Computed values

r²SCAN+rVV10 gives orthorhombic TlBr a formation energy per atom of -0.94 eV/atom. Measurements on TlBr (Pm-3m) find a formation enthalpy of -173.2 kJ/mol, or -0.8975 eV/atom (298.15 K).
r2SCAN predicts that kesterite Ag2ZnSiSe4 has a V_zz at the Zn nucleus of -0.44 ×10²¹ V/m², an EFG asymmetry parameter η at the Zn site of 0.00, a magnitude of C_Q(Zn) of 1.31 MHz, a highest nuclear quadrupole resonance frequency of zinc of 0.392 MHz, a V_zz at the Si nucleus of 0.053 ×10²¹ V/m² and an EFG asymmetry parameter η at the Si site of 0.00.
r2SCAN predicts that Ca3AlSi3 [C2/m] has a Ca 3d PDOS at E_F (states/eV/Ca atom) of 0.29, an Al 3p PDOS at E_F (states/eV/Al atom) of 0.14 and a Si 3p PDOS at E_F (states/eV/Si atom) of 0.15.
an estimate of Ce³⁺'s light (r²SCAN+U ΔSCF and a learned potential's force constants) predicts that KNa2GdBr6 [P21] has an estimated Stokes shift of the Ce³⁺ emission of 0.10 eV and an estimated FWHM of each of the two Ce³⁺ emission bands at 300 K of 120 meV.
SevenNet-0 (machine-learned potential) gives SrSiNb2O8 [C2/m] a bulk modulus K of 58 GPa.
r²SCAN on a learned potential's paths predicts that O migration by the interstitial mechanism in SrBi2O6 [P-31m] (path: the easiest) has a migration barrier of 1.41 eV.
r2SCAN predicts that LaTiVO6 [P3] has a K/μ of 2.64, a longitudinal sound velocity of 6.43 km/s, a transverse speed of sound of 3.23 km/s, a mean sound velocity v_m of 3.62 km/s, a Debye temperature θ_D of 460 K and a minimum lattice contribution to the thermal conductivity of 1.3 W/m-K.
HISS predicts that Ba6NaCd2In3 [Immm] has a computed bandgap energy of 0.00 eV.